{"formula": "Ta2Co2GaSb", "sg": "I-42d", "case": "at 300 K", "xc": "r2SCAN meta-GGA", "cubic forces at classical thermal displacements percent of harmonic": 11, "four phonon percent of heat carrying phonons scattering": 2, "tunnelling percent of conductivity": 1}
{"formula": "molybdenum(100) with an AlGaN2(010) overlayer", "xc": "r²SCAN+rVV10", "remark": "an idealized interface; this method failed its lab check", "inverse interface capacitance with frozen ions [m²/F]": -2.0, "added equivalent oxide thickness with frozen ions [Å]": -0.7}
{"formula": "orthorhombic Ni3OF5", "sg": "Pmn2_1", "xc": "r²SCAN+U", "electrons per atom (filled shells, Ni 3d)": 8.1, "band centre from the valence band top (filled shells, Ni 3d) [eV]": -2.47, "electrons per atom (filled shells, O 2p)": 4.8, "band centre from the valence band top (filled shells, O 2p) [eV]": -3.03, "electrons per atom (filled shells, F 2p)": 5.7, "band centre from the valence band top (filled shells, F 2p) [eV]": -3.80}
{"formula": "Sr3Ir4Sn13", "sg": "Pm-3n", "case": "neutral Ir vacancy, Ir-rich", "xc": "r2SCAN meta-GGA", "remark": "Another defect let the crystal relax to a form that is 3 meV per atom lower, so the crystal may be unstable, though in a metal so small a gain may come from the sampling of k-points", "unrelaxed formation energy [eV]": 2.35, "change of net moment [μB]": 0.0}
{"formula": "ScAu8", "sg": "I4/mmm", "xc": "r2SCAN meta-GGA", "mean Bader basin volume (Sc) [Å³]": 10.0, "mean Bader basin volume (Au) [Å³]": 18.8}
{"formula": "orthorhombic Y2AlSi2", "sg": "Immm", "xc": "r2SCAN meta-GGA", "plasma frequency [eV]": 4.01, "rms Fermi velocity [×10⁵ m/s]": 5.20, "resistivity times mean free path [×10⁻¹⁶ Ω m²]": 17.7, "lowest plasma frequency [eV]": 3.11, "highest plasma frequency [eV]": 5.10, "resistivity times mean free path along best axis [×10⁻¹⁶ Ω m²]": 11.8}
{"formula": "rhombohedral Ca2SCl2", "sg": "R-3m", "xc": "r²SCAN+rVV10", "bulk modulus [GPa]": 25}
{"formula": "CuFeTeO6", "sg": "P42nm", "xc": "r²SCAN+U", "field gradient Vzz (Cu) [×10²¹ V/m²]": 2.72, "field gradient's asymmetry (Cu)": 0.20, "quadrupole coupling size (Cu) [MHz]": 14.5, "highest NQR line (Cu) [MHz]": 7.30, "field gradient Vzz (Fe) [×10²¹ V/m²]": 1.90, "field gradient's asymmetry (Fe)": 0.83}
{"formula": "orthorhombic silver selenate (Ag2SeO4)", "sg": "Fddd", "xc": "r²SCAN+rVV10", "density [g/cm³]": 6.12, "energy above competing phases [meV/atom]": -51, "cohesive energy [eV/atom]": 3.49}
{"formula": "monoclinic Cu2MgSiSeS3", "sg": "Cm", "case": "Se vacancy, in the growth that favours it most", "xc": "r²SCAN with HSE06 band edges", "formation energy with Fermi level at valence band top (charge +2) [eV]": 1.37, "formation energy with Fermi level at valence band top (charge +1) [eV]": 2.29, "formation energy with Fermi level at valence band top (charge 0) [eV]": 2.50, "formation energy with Fermi level at valence band top (charge -1) [eV]": 4.51, "formation energy with Fermi level at valence band top (charge -2) [eV]": 6.97, "formation energy with Fermi level at valence band top (charge -3) [eV]": 9.95}
{"formula": "orthorhombic Co13Ga3", "sg": "Amm2", "case": "(100) surface plane, terminated by Co3Ga over 4 Co and, on the other side, terminated by Co3Ga over Co3Ga and 4 Co", "xc": "r2SCAN meta-GGA", "mean surface energy [J/m²]": 1.92, "mean tensile surface stress averaged over directions [N/m]": 2.5}
{"formula": "orthorhombic Ba2PdS3", "sg": "Immm", "xc": "r²SCAN+rVV10", "states at the Fermi level per eV per atom of its element (Ba 5d)": 0.055, "states at the Fermi level per eV per atom of its element (Pd 4d)": 0.59, "states at the Fermi level per eV per atom of its element (S 3p)": 0.36}
{"formula": "Ga2Ti2O7", "sg": "P21/c", "xc": "r2SCAN meta-GGA", "electronic permittivity": 3.95, "ionic permittivity": 6.62, "refractive index": 1.99, "birefringence": 0.098, "reflectance below the gap": 0.109, "electronic polarisability [Å³ per formula unit]": 16.3}
{"formula": "monoclinic RbPb2YCl8", "sg": "P2/m", "xc": "r²SCAN+rVV10", "volume [Å³ per atom]": 31.8}
{"formula": "MgMnNi2", "sg": "P4/mmm", "xc": "r2SCAN meta-GGA", "site moments (Mg) [μB]": -0.04, "site moments (Mn) [μB]": 3.65, "site moments (Ni) [μB]": 0.78}
{"formula": "rhombohedral BaBi3Fe3TiO12", "sg": "R3", "xc": "r²SCAN+U", "remark": "without LO-TO splitting", "highest zone-center phonon frequency [cm⁻¹]": 757}
{"formula": "tetragonal CrRh2Sn", "sg": "I4/mmm", "xc": "r²SCAN+rVV10", "density of states within about 0.4 eV of the Fermi level [states/eV per atom]": 0.517, "largest spin moment on one atom [μB]": 3.242}
{"formula": "triclinic C18H14N2O3S", "sg": "P-1", "xc": "r²SCAN+rVV10 shifted to the HSE06 gap", "refractive index at long wavelengths": 1.93, "electronic permittivity": 3.72, "refractive index at 589 nm": 2.05, "birefringence at long wavelengths": 0.397, "birefringence at 589 nm": 0.550, "Abbe number": 7.9}
{"formula": "perovskite barium zirconium sulfide", "case": "electron transport", "xc": "r²SCAN+SOC", "Seebeck coefficient at 300 K (doping 1e+18 per cm³) [μV/K]": -489, "Seebeck coefficient at 300 K (doping 1e+19 per cm³) [μV/K]": -308, "Seebeck coefficient at 300 K (doping 1e+20 per cm³) [μV/K]": -167, "Seebeck coefficient at 300 K (doping 1e+21 per cm³) [μV/K]": -44}
{"formula": "cubic Rb2PoCl6", "sg": "Fm-3m", "xc": "r²SCAN+rVV10 shifted to the HSE06 gap", "refractive index at long wavelengths": 1.93, "electronic permittivity": 3.72, "refractive index at 589 nm": 2.00, "Abbe number": 18, "onset of direct absorption at 1 per μm [eV]": 4.21, "calculated onset above band gap [eV]": 0.27}
{"formula": "orthorhombic Y3Au", "sg": "Pnma", "xc": "r2SCAN meta-GGA", "formation energy [eV per atom]": -0.51}
{"formula": "triclinic RbSe3", "sg": "P-1", "xc": "DFT (PBEsol)", "remark": "doubtful: it relaxed to a cell whose proportions differ from the given one's by over 8%", "volume [Å³ per atom]": 31.1}
{"formula": "monoclinic C11H11BrN2O2", "sg": "P2_1", "xc": "r²SCAN+rVV10", "electrons per atom (filled shells, N 2p)": 2.6, "band centre from the valence band top (filled shells, N 2p) [eV]": -7.14, "electrons per atom (filled shells, Br 4p)": 5.1, "band centre from the valence band top (filled shells, Br 4p) [eV]": -2.64}
{"formula": "Al0.3125In0.6875Sb/Al0.1875In0.8125Sb interface, (001) orientation, at the in-plane lattice constant of Al0.1875In0.8125Sb", "xc": "HSE06+SOC", "electron barrier from the first layer into the second [eV]": -0.120, "hole barrier from the first layer into the second [eV]": -0.018, "calculated first layer's gap [eV]": 0.561, "calculated second layer's gap [eV]": 0.423}
{"formula": "monoclinic CsK3Si2As4", "sg": "C2/m", "xc": "r²SCAN+rVV10", "volume [Å³ per atom]": 30.6}
{"formula": "monoclinic BaAs2O6", "sg": "C2/c", "case": "native O interstitial", "xc": "r²SCAN with HSE06 band edges", "zero phonon line (electron capture at charge -1) [eV]": 2.52, "relaxation energy (electron capture at charge -1) [eV]": 1.66, "mean phonon energy (electron capture at charge -1) [meV]": 53, "lower bound on the Huang Rhys factor (electron capture at charge -1)": 31.0, "classical barrier to nonradiative capture (electron capture at charge -1) [eV]": 0.11, "emission peak if radiative (electron capture at charge -1) [eV]": 0.86}
{"formula": "LaScGa6", "sg": "P4/mmm", "xc": "r2SCAN meta-GGA", "permittivity at 633 nm (ε1)": -17, "permittivity at 633 nm (ε2)": 33}
{"formula": "MgHg2S3", "sg": "Imm2", "case": "interstitial H, in the growth that favours it most", "xc": "r²SCAN+rVV10 with HSE06 band edges", "formation energy with Fermi level at valence band top (charge +1) [eV]": -0.03, "formation energy with Fermi level at valence band top (charge 0) [eV]": 1.50}
{"formula": "tetragonal CsAuI3 perovskite", "sg": "I4/mmm", "xc": "r²SCAN+rVV10", "isochoric specific heat at 298 K [J/(g K)]": 0.173}
{"formula": "neodymium orthoferrite perovskite", "expt.": "highest zone-centre phonon = 647.5 cm⁻¹ (single crystal, 300 K, polarized Raman)", "xc": "r²SCAN+U", "remark": "without LO-TO splitting", "highest zone-center phonon frequency [cm⁻¹]": 659}
{"formula": "monoclinic C2H4N4O", "sg": "P2_1/c", "xc": "r²SCAN+rVV10", "formation energy [eV per atom]": -0.13}
{"formula": "tetragonal Al2Se5", "sg": "I4/m", "xc": "DFT (PBEsol)", "remark": "doubtful", "hole mass (harmonic mean over directions) [m_e]": 0.686}